DFT results

According to r2SCAN+U, rutile manganese difluoride (MnF2) has a constant-volume heat capacity at 50 K of 13.5 J/(mol K), a constant-volume heat capacity at 100 K of 34.5 J/(mol K), a constant-volume heat capacity at 200 K of 57.6 J/(mol K), a constant-volume heat capacity at 298 K of 65.7 J/(mol K), a constant-volume heat capacity at 600 K of 72.3 J/(mol K) and a constant-volume heat capacity at 1000 K of 73.8 J/(mol K). In the lab, MnF2 (P42/mnm) shows a heat capacity of 67.99 J/(mol K) (298 K).
At the PBEsol+DMFT level, Ga₂ZnRu (No. 123) shows an electronic specific-heat coefficient γ of 5.316 mJ/(mol K²).
At the r2SCAN+rVV10 level, PuPaLi₂Cl₈ (No. 2) shows a hull distance of 78 meV/atom, a cohesive energy of the solid of 4.23 eV atom⁻¹, a N(E_F) of 0.29 per eV per atom, a bare Sommerfeld coefficient of 8.0 mJ/(mol K²), a mass density of 3.92 g cm⁻³ and a formation energy E_f calculated with spin–orbit coupling (SOC) of -2.179 eV atom⁻¹.
According to r²SCAN, CrMgB₄ (No. 119) has a hull distance of 56 meV/atom, a cohesive energy of the solid of 5.23 eV atom⁻¹, a N(E_F) of 0.21 per eV per atom, a bare Sommerfeld coefficient of 3.00 mJ/(mol K²) and a mass density of 4.01 g cm⁻³.
At the PBEsol+DMFT level, L12 Ni₃Pt (ε_[110] = +3%, uniaxial) shows an electronic specific-heat coefficient γ of 39.952 mJ/(mol K²).
At the r2SCAN+rVV10 level, a-B-Y-Zr-Si-O (cation ratio B:Y:Zr:Si = 30:26:24:20) (remark: a learned potential made the glass) shows a vibrational contribution to the entropy at 300 K of 2.01 k_B per atom and a zero-point energy of 90.7 meV/atom.
At the r²SCAN level, Au₁₂AgPd₅ (No. 12) shows a hull distance of 5 meV/atom, a cohesive energy of the solid of 3.68 eV atom⁻¹, a N(E_F) of 0.30 per eV per atom, a bare Sommerfeld coefficient of 12.8 mJ/(mol K²), a mass density of 16.58 g cm⁻³ and a formation energy E_f calculated with spin–orbit coupling (SOC) of -0.106 eV atom⁻¹.
At the r²SCAN level, Ti3TaN4 (Pm-3m) shows a vibrational entropy at 50 K of 6.4 J/(mol K), a vibrational entropy at 100 K of 33.6 J/(mol K), a vibrational entropy at 200 K of 95.2 J/(mol K), a vibrational entropy at 298 K of 148.8 J/(mol K), a vibrational entropy at 600 K of 268.0 J/(mol K) and a vibrational entropy at 1000 K of 365.6 J/(mol K).
At the r²SCAN level, Ga₄In₃ZnBa₂ (No. 115) shows a hull distance of 41 meV/atom, a cohesive energy of the solid of 2.86 eV atom⁻¹, a N(E_F) of 0.35 per eV per atom, a bare Sommerfeld coefficient of 8.2 mJ/(mol K²) and a mass density of 6.35 g cm⁻³.
At the PBEsol+DMFT level, AuRh₂Zr₂ (100) (No. 127) (thickness t = 3.7 Å) shows an electronic specific-heat coefficient γ of 19.615 mJ/(mol K²).
According to r²SCAN, SnTa3S6 (P63/mcm) has a hull distance of 0.0 meV/atom, a cohesive energy of the solid of 5.62 eV atom⁻¹, a N(E_F) of 0.25 per eV per atom, a bare Sommerfeld coefficient of 6.0 mJ/(mol K²), a mass density of 6.69 g cm⁻³ and a formation energy E_f calculated with spin–orbit coupling (SOC) of -1.129 eV atom⁻¹.
At the r²SCAN level, BiAgCaSr (No. 216) shows a lowest zone-centre optic mode frequency (negative when imaginary) of 56.28 cm⁻¹, an α_V/3 (300 K) of 20.16 ppm/K, a Gruneisen gamma at 300 K of 1.653, a C_p(300 K) of 100.92 J/(mol K) and an entropy at 298.15 K of 197.12 J/(mol K).
According to r²SCAN, Nb3Rh (Pm-3n) has a vibrational entropy at 50 K of 9.2 J/(mol K), a vibrational entropy at 100 K of 40.4 J/(mol K), a vibrational entropy at 200 K of 94.4 J/(mol K), a vibrational entropy at 298 K of 130.8 J/(mol K), a vibrational entropy at 600 K of 198.4 J/(mol K) and a vibrational entropy at 1000 K of 249.2 J/(mol K).
According to r2SCAN+rVV10, harmonic, at constant volume, Ba₃Ge₂Si₂Te (No. 121) has a constant-volume heat capacity at 298 K (r2SCAN, harmonic approximation) of 189.6 J/(mol K).
At the r2SCAN+DMFT at 600 K with a fixed double counting level, Cr3Co2SiC (Fd-3m) (double counting: fixed, bands: r2scan, kelvin: 600) shows a percentage of magnetic-ion-derived states at the poorer edge of the DMFT gap E_g, reported as 0 if E_g is zero or set by a wide band of 0.00 % and an electronic heat capacity coefficient by DMFT of 40.6 mJ/(mol K²).
At the r²SCAN level, Rh₃Mn (No. 65) shows a hull distance of 2 meV/atom, a cohesive energy of the solid of 5.11 eV atom⁻¹, a N(E_F) of 1.03 per eV per atom, a bare Sommerfeld coefficient of 9.68 mJ/(mol K²) and a mass density of 10.98 g cm⁻³.
According to r2SCAN+rVV10, La₆Sb₅Te (No. 12) has a hull distance of 0.0 meV/atom, a cohesive energy of the solid of 5.10 eV atom⁻¹, a N(E_F) of 0.23 per eV per atom, a bare Sommerfeld coefficient of 6.6 mJ/(mol K²), a mass density of 6.27 g cm⁻³ and a formation energy E_f calculated with spin–orbit coupling (SOC) of -1.612 eV atom⁻¹.
According to r²SCAN, SrAl2SiO3N2 (P212121) has a vibrational entropy at 50 K of 9.0 J/(mol K), a vibrational entropy at 100 K of 33.3 J/(mol K), a vibrational entropy at 200 K of 89.1 J/(mol K), a vibrational entropy at 298 K of 140.4 J/(mol K), a vibrational entropy at 600 K of 261.9 J/(mol K) and a vibrational entropy at 1000 K of 367.2 J/(mol K).
At the r²SCAN level, Co₃SrAs₂ (No. 2) shows a hull distance of 95 meV/atom, a cohesive energy of the solid of 4.03 eV atom⁻¹, a N(E_F) of 0.43 per eV per atom, a bare Sommerfeld coefficient of 6.12 mJ/(mol K²) and a mass density of 6.67 g cm⁻³.
At the PBEsol+DMFT level, W₃Ta₂TiN₆ (No. 156) shows an electronic specific-heat coefficient γ of 13.16 mJ/(mol K²).
According to r²SCAN, Rh₄Zr₃ (No. 148) has a hull distance of 0.0 meV/atom, a cohesive energy of the solid of 6.42 eV atom⁻¹, a N(E_F) of 0.61 per eV per atom, a bare Sommerfeld coefficient of 10.08 mJ/(mol K²) and a mass density of 9.55 g cm⁻³.
According to r²SCAN, Li4P2S6 (P-3m1) has a constant-volume heat capacity at 50 K of 41 J/(mol K), a constant-volume heat capacity at 100 K of 126 J/(mol K), a constant-volume heat capacity at 200 K of 218 J/(mol K), a constant-volume heat capacity at 298 K of 254 J/(mol K), a constant-volume heat capacity at 600 K of 287 J/(mol K) and a constant-volume heat capacity at 1000 K of 294 J/(mol K).
At the r²SCAN level, NiAs-type titanium(II) sulfide (TiS) shows a vibrational entropy at 50 K of 1.4 J/(mol K), a vibrational entropy at 100 K of 9.0 J/(mol K), a vibrational entropy at 200 K of 28.8 J/(mol K), a vibrational entropy at 298 K of 45.0 J/(mol K), a vibrational entropy at 600 K of 77.4 J/(mol K) and a vibrational entropy at 1000 K of 102.4 J/(mol K). As measured, it has a standard entropy of 56.48 J/(mol K) (298 K).
At the PET-OMAD-S (machine-learned potential) level, barium monoxide (BaO) (No. 194) shows an entropy at 298.15 K of 69.34 J/(mol K). In experiments on BaO (Fm-3m), the standard entropy is 72.1 J/(mol K) (298.15 K, evaluated compilation).